Values from experiment

- NdInAg2 (L21 Heusler, Fm-3m, 16 atoms per cell): conventional cell volume (lab-measured) 350 Å³
- BaMnO3 (15R rhombohedral, R-3m, hexagonal axes, Z = 15, 300 K, hexagonal setting, X-ray powder diffraction): conventional cell volume (lab-measured) 994 Å³
- Mn3AuN (perovskite, Pm-3m, Z = 1): conventional cell volume (lab-measured) 65 Å³
- SrCl2 (fluorite type, Fm-3m, Z = 4): conventional cell volume (lab-measured) 340 Å³